Computed values

compound, symmetry, system, theory, remark, result, expt.
rhombohedral Ba4CaMn2MoO12, R3m, -, r²SCAN+U, -, atomic volume 14 Å3/atom, -
rhombohedral Li2PaPt2, R-3m, -, r2SCAN, -, average interband contribution to Im(ε) in the 800–2500 nm range 29, -
trigonal ScInMo2O8, P-3m1, -, r²SCAN+U, -, slope of Eg versus pressure -278 meV/GPa; theoretical volume deformation potential of the band gap aV 9.30 eV; theoretical aV (lowest direct gap) 9.27 eV; B 33.4 GPa, -
orthorhombic BaAlAcO4, P2_12_12_1, temperature: 600, "Boltzmann equation in PET-MAD, on a structure that the potential relaxed and DFT didn't", -, "direction-averaged lattice thermal conductivity at 600 K from the phonon BTE with a machine-learning interatomic potential 1.21 W/(m K); κL along the highest-κL direction (BTE, MLIP, 600 K) 1.31 W/(m K); MLIP-BTE phonon thermal conductivity at 600 K, minimised over all directions 1.10 W/(m K); κph anisotropy ratio (max/min, 600 K, MLFF + BTE) 1.19; average lattice thermal conductivity without isotope scattering at 600 K from the Boltzmann transport equation with a machine-learned interatomic potential 1.21 W/(m K); mean ratio of phonon linewidth to phonon frequency at 600 K from the Boltzmann equation with MLIP force constants 6.57 %", -
orthorhombic potassium aurate, Cmcm, -, r2SCAN, -, bulk modulus K 36 GPa, -
ZnInGaGeAs4, I-4, -, HSE06, -, heat of formation -0.3 eV/atom, -
hexagonal Sc2(HPO3)3, P6_3/m, 300 K, r2SCAN, -, median group velocity of heat-carrying phonons 2.6 km/s, -
MgZr2TiC, P4/mmm, -, r2SCAN, -, ε2^inter(3 eV) 16; ε2^inter(5 eV) 8.8, -
cubic cesium tellurium iodide, Fm-3m, -, r2SCAN, -, unit-cell edge length a 11.90 Å; crystallographic density Dx 4.556 g cm⁻³; average nearest-neighbor distance 3.235 Å; mean shortest distance from I to any other atom 2.957 Å, "a = 11.7 Å, density = 4.7 g/cm³ (cubic)"
Bi3(TeO6)(BO3), P63, Si on B's site, HSE06, -, transition level ε(+1/-1) measured from the VBM 2.87 eV; transition level ε(+1/-1) measured down from the CBM 1.16 eV, -
I4/mmm MoSi2(001) on Pnma GdScO3(001), -, -, r²SCAN+rVV10, this method failed a lab check: work of separation, ideal work of separation 2.30 J m⁻², -
triclinic C6H20FeN14O8, P-1, -, HSE06, -, "theoretical smallest direct band-gap energy Eg,dir 3.08 eV", -
trigonal V2W3Mo4, P-3m1, -, r2SCAN, -, stiffness coefficient c11 429 GPa; stiffness coefficient c12 185 GPa; stiffness coefficient c13 208 GPa; stiffness coefficient c33 397 GPa; stiffness coefficient c44 141 GPa; stiffness coefficient c14 -26.4 GPa, -
monoclinic Gd4NCl5, C2/m, -, r2SCAN, -, atomic volume 23 Å3/atom, -
TaAl3/ZnO (10-10) metal-semiconductor junction, -, -, r²SCAN with HSE06 band edges, this method failed its lab check, electron injection barrier -0.46 eV; hole injection barrier 2.96 eV, -
KRbRuSe2Cl4, I-4m2, -, r2SCAN, doubtful: two programs disagree under PBEsol, frequency of the lowest Γ-point optical mode (negative values denote imaginary frequencies) -93.48 cm^-1, -